Formula; Symmetry; System; Method; Remark; Result; lab value
Sc₂Si₄O₁₁; P1̄; at 3 GPa; G0W0+BSE; -; "Eb (lowest direct exciton) 1.649 eV; energy of the first bright exciton 6.391 eV; refractive index at 589 nm including excitonic effects 1.622"; -
scheelite-type BaWO₄; I4₁/a; initial structure: I41/a; HSE06+BSE; -; "Eb (lowest direct exciton) 2.310 eV; energy of the first bright exciton 4.308 eV; refractive index at 589 nm including excitonic effects 1.889"; refractive index 1.84
TeO₂; Fdd2; -1% uniaxial strain parallel to [010]; HSE06+BSE; doubtful: the k-points may have missed a band edge, or a crossing of bands; Eb (lowest direct exciton) 0.698 eV; -
MgGeO₃; P2₁/m; -; HSE06+BSE; -; "Eb (lowest direct exciton) 0.873 eV; energy of the first bright exciton 4.544 eV; refractive index at 589 nm including excitonic effects 1.746"; MgGeO3 (phase not stated): refractive index 1.759 (at 589 nm, greatest principal value)
scheelite-type CaMoO₄; I4₁/a; at 4 GPa; HSE06+BSE; -; "Eb (lowest direct exciton) 1.315 eV; energy of the first bright exciton 3.995 eV; refractive index at 589 nm including excitonic effects 2.107"; CaMoO4 (powellite, I41/a) at ambient pressure: refractive index 1.97 (at 589 nm, single listed index)
CSe2; P42/mnm; at 0.5 GPa; HSE06+BSE; -; "Eb (lowest direct exciton) 1.596 eV; energy of the first bright exciton 1.559 eV"; -
TiSn₂O₆; P3̄1m; -; HSE06+BSE; -; "Eb (lowest direct exciton) 0.727 eV; energy of the first bright exciton 3.631 eV; refractive index at 589 nm including excitonic effects 2.336"; -
C₈H₉NOS; P1̄; at 1.5 GPa; G0W0+BSE; -; "Eb (lowest direct exciton) 1.766 eV; energy of the first bright exciton 4.844 eV; refractive index at 589 nm including excitonic effects 1.865"; -